CaCN2 [R-3m] | HSE06@PBE | computed smallest direct gap: 5.608 eV
Cs2PbCl4 [I4/mmm] | HSEsol | computed least direct gap: 3.17 eV | computed band gap with spin-orbit coupling: 2.27 eV | density: 3.80 g/cm³ | energy above competing phases: 20 meV/atom
β-cristobalite SiO2 [I-42d] | GLLB-SC | electron effective mass: 0.59 m_e [observed: SiO2 (amorphous): electron mass = 0.5 m_e (film, tunnelling effective mass, thermally grown thin oxide, Fowler-Nordheim tunnelling)]
LiF [Fm-3m], -2% biaxial strain in the (111) plane | DFT-PBEsol (remark: doubtful) | mean lattice thermal conductivity at 300 K: 18.32 W/(m K) | lattice thermal conductivity across the c axis at 300 K: 18.38 W/(m K) | lattice thermal conductivity along the c axis at 300 K: 18.20 W/(m K) | mean lattice thermal conductivity at 300 K with a single isotope of each element: 18.48 W/(m K) [observed: unstrained LiF (Fm-3m): thermal conductivity = 10 W/(m K) (single crystal, 273 K); unstrained LiF (cubic, Fm-3m): thermal conductivity = 11.3 W/(m K)]
MgAl2H8 [P-3m1], nanosheet, 3 layers | SevenNet-0+D3(BJ) (machine-learned potential) | cleavage energy: 0.4 J/m2
rhombohedral PbZrO3 [R3c] | DFT (r2SCAN) | static dielectric constant: 59 [observed: PbZrO3 (orthorhombic): static permittivity = 80 (ceramic, 298 K, approximate value)]
vacancy-ordered double perovskite Rb2PtCl6 [Fm-3m], on the lattice of Cs2PtCl6 | SCAN | computed band gap: 2.4 eV
willemite-II Si3N4 | r2SCAN+rVV10 (remark: doubtful) | hole mass (harmonic mean over directions): 1.319 m_e
CrB-type NiB, +3% biaxial strain in the (001) plane | DFT-PBEsol | lowest optical phonon at the zone centre (negative if imaginary): 196.2 cm⁻¹ | electron-phonon coupling constant λ: 0.243 | electrons' mean free path at 300 K: 10.54 nm
RbIr2B2 [I4/mmm] | DFT (r2SCAN) | density: 8.44 g/cm³ | cohesive energy: 5.79 eV/atom | states at Fermi level: 0.23 per eV per atom
Ba2HfZrO6 [Fm-3m] | DD-r2SCANH with spin-orbit coupling | computed band gap: 5.8 eV
La2ZrTiSb2 [P-4m2] | DFT (r2SCAN) | density: 6.67 g/cm³ | energy above competing phases: 115 meV/atom | cohesive energy: 4.80 eV/atom | states at Fermi level: 0.67 per eV per atom
LiAu3S2 [Pccm] | r2SCAN+rVV10 | density: 8.76 g/cm³ | cohesive energy: 3.62 eV/atom
EuB2O3F2 [Pnc2] | DFT (r2SCAN) | volume: 10 Å³/atom
Ca2Ir3Al9 [Cmcm] | DFT (r2SCAN) | mean linear thermal expansion at 300 K in the full quasi-harmonic approximation by r2SCAN: 9.6 10⁻⁶/K | share of the positive part of the expansion at 300 K that modes with a negative Grüneisen parameter cancel, by r2SCAN: 0.0 %
cubic ZnTe | DFT (r2SCAN) | volume: 28 Å³/atom [observed: volume = 28.22 Å³/atom (diffraction)]